First-principles data

HSE06 run on Tl2OsI2Br4 [C2/m] finished: computed band gap = 0.9 eV
HSE06 run on BaSr2O3 [P-3m1] finished: computed band gap = 4.2 eV
HSE06+D3 run on tetragonal BiOCl [P4/nmm] finished: computed band gap = 3.6 eV [experimental value: band gap 3.44 eV (tetragonal, powder, UV-vis diffuse reflectance)]
HSE06 run on ordered AgIn0.5Ga0.5SeTe [C2], +3% (001) biaxial strain, out-of-plane dimension fixed finished: computed band gap = 1.0 eV
TPSSh run on ordered Mg0.25Hg0.75S0.625Se0.375 [P3m1] finished: computed band gap = 0.3 eV
r²SCAN50 run on Bi2InS4I [C2/m], under biaxial strain of +3% in the (001) plane finished: computed band gap = 4.2 eV
HSE06 run on CoMnO4 [P-1] finished: computed band gap = 1.5 eV
HSE06 run on HfZr2SiC4 [P3m1], +1.5% (11-20) biaxial strain, out-of-plane dimension fixed finished: computed band gap = 1.4 eV
r2SCAN run on Na2HgGeO4 [Pmn2_1] finished: computed band gap = 1.8 eV
HSE06 run on SrBe3O4 [P6_322] finished: computed band gap = 5.8 eV
HSE06 run on PbGeTe2 [R3m] finished: computed band gap = 1.1 eV
BEEF-vdW run on Bi5SbAs3Se3 [Cm] finished: computed band gap = 0.0 eV